Task: estimate the HSE result for pyroxene SrCoGe2O6.
Answer: largest sphere-integrated Co moment magnitude 2.65 μ_B

Q: What does r²SCAN+rVV10 shifted to the HSE06 gap give for RbCeAgSe3 (Cmcm, No. 63)?
A: The a-axis refractive index at 589 nm is 3.69, the nb(589 nm) is 2.75 and the index of refraction along c at a wavelength of 589 nm is 3.84.

Q: What does r²SCAN+U give for Li2Fe2NpO6 (C2/m, No. 12)?
A: The O 2p orbital occupancy per atom is 4.9 and the O 2p-band center vs. VBM (occupied states) is -3.82 eV.

Q: What does HSE06 with spin–orbit coupling give for conduction-band electrons in SiP2Se6 (R3, No. 146)?
A: The maximum S²σ/τ at 300 K for abs(S) ≥ 100 μV/K is 1.9 ×10¹⁰ W/(m K² s) and the maximum S²σ/τ at 600 K for abs(S) ≥ 100 μV/K is 21 ×10¹⁰ W/(m K² s).

Task: estimate the the Boltzmann equation for a metal (on r²SCAN's electron-phonon coupling, with PBEsol's spin-orbit correction) result for LuScTe2 (P-3m1, No. 164) (spin-orbit: if heavy).
Answer: resistivity due to phonon scattering at 300 K, calculated with the r2SCAN functional and any correction for spin-orbit interaction 48.77 μΩ-cm, phonon-limited resistivity at 300 K along the most conductive direction (r2SCAN, with any spin-orbit correction) 34.33 μΩ-cm, r2SCAN electrical resistivity anisotropy ratio (max/min, including any SOC correction) 1.80, electronic mean free path ℓ at T = 300 K from r²SCAN, with any spin–orbit coupling correction included 4.4 nm, Drude transport lifetime τtr at T = 300 K 9.8 fs and ρ(300 K) for 8 nm × 8 nm wire (r2SCAN, SOC-corrected where applicable) 45.6 μΩ-cm

Experiment gives LaIrSi (P213) a band gap of 0 eV (a metal, no gap).
Q: What does revTPSS give for LaIrSi (P213, No. 198)?
A: The theoretical E_gap is 0.00 eV.

In the lab, Bi2O2(TeO3) (Aem2) shows a refractive index of 2.46 (smirnite, at 589 nm, greatest principal value).
Q: What does r²SCAN+rVV10 shifted to the HSE06 gap give for smirnite (Bi2O2(TeO3))?
A: The a-axis refractive index at 589 nm is 2.32, the nb(589 nm) is 2.32 and the index of refraction along c at a wavelength of 589 nm is 2.38.

Task: estimate the r²SCAN result for CeCuGa3 (I4mm, No. 107).
Answer: Re εr at 633 nm wavelength -1.8 and imaginary part of the dielectric constant at a wavelength of 633 nm 24

Q: What does r²SCAN give for BaSr2Hf2O7 (I4/mmm, No. 139)?
A: The elastic modulus c11 is 299 GPa, the elastic modulus c12 is 63.5 GPa, the elastic modulus c13 is 78.8 GPa, the elastic modulus c33 is 268 GPa, the elastic modulus c44 is 74.0 GPa and the elastic modulus c66 is 77.5 GPa.

Q: What does r²SCAN give for the (221) face of lithium orthotitanate (Li4TiO4) (Cmcm, No. 63)?
A: The surface energy per unit area is 0.77 J/m2.

Q: What does r²SCAN give for KLiSe (P4/nmm, No. 129)?
A: The avg. Bader vol. (K) is 22.6 Å³, the avg. Bader vol. (Li) is 3.8 Å³ and the avg. Bader vol. (Se) is 46.7 Å³.

Task: estimate the r²SCAN result for SrPt2S4 (P21/m, No. 11).
Answer: mean atoms-in-molecules (AIM) charge on Sr 1.59 e, mean atoms-in-molecules (AIM) charge on Pt 0.21 e and mean atoms-in-molecules (AIM) charge on S -0.50 e